DFT results

[r2SCAN+rVV10] bismuth sulfobromide (space group P3m1, no. 156): computed minimum vertical gap between the valence and conduction bands = 2.01 eV; vs experiment: BiSBr (Pnma): smallest direct gap 2.25 eV (nanostructure, optical absorption)
[r²SCAN] sodium metasilicate (space group Cmc21, no. 36): ε_elec from r2SCAN = 2.33
[r²SCAN] MAX-phase Ti2CGe: N(E) within ~0.2 eV of EF = 0.384 states/eV per atom
[MS2] wurtzite cadmium sulfide (space group P63mc, no. 186), +1.5% isotropic strain within the (0001) plane: ΔE vs. the undeformed cell = 3.022 meV per atom, mean in-plane normal stress in the tension-positive convention = 1.289 GPa
[GGA-PBEsol] gallium nitride, -1% uniaxial deformation along [0001]: volume = 11.3 Å³ per atom; vs experiment: unstrained GaN (P63mc): volume 11.52 Å³/atom (diffraction)
[r²SCAN] Pt2PdRh (space group P4/mmm, no. 123): formation energy per atom = 0.00 eV per atom
[r2SCAN+rVV10] Al2PbI8 (space group P2/c, no. 13): volume = 42.5 Å³ per atom
[r²SCAN] orthorhombic perovskite potassium calcium fluoride: formation energy per atom = -3.72 eV per atom
[r²SCAN] ThPtSn (space group Pnma): density = 12.90 g/cm³, cohesive energy = 6.01 eV per atom, density of states at the Fermi energy = 0.357 per eV per atom
[r²SCAN] In2DyLiCl6 (space group R3, no. 146): density = 3.73 g/cm³
[r2SCAN+rVV10] Rb2NaSbCl6 (space group I4/m): magnetization M = 0.00 μ_B/atom
[HSE] CsCdBr3 (space group P63/mmc): computed minimum vertical gap between the valence and conduction bands = 4.17 eV, density = 4.38 g/cm³, ΔE vs. competing phases = -5 meV per atom; vs experiment: optical gap 4.1 eV (experimental value quoted from earlier work), density 4.77 g/cm³ (hexagonal)
[r²SCAN] Li2Ni3F12 (space group Cmm2): density = 3.92 g/cm³, ΔE vs. competing phases = 39 meV per atom, cohesive energy = 3.80 eV per atom
[r²SCAN] rock-salt lanthanum monosulfide, +3% isotropic strain within the (001) plane: bulk resistivity at room temperature = 22.2 micro-ohm cm; vs experiment: unstrained LaS (Fm-3m): resistivity 25 μΩ cm (295 K)
[HSE] Rb3BN2 (space group I4/mmm): computed bandgap energy = 2.19 eV
[r2SCAN+U fit to orders, Monte Carlo] NbVF6 (space group P-1): TC from Jij fitted to energies of spin configurations = 47 K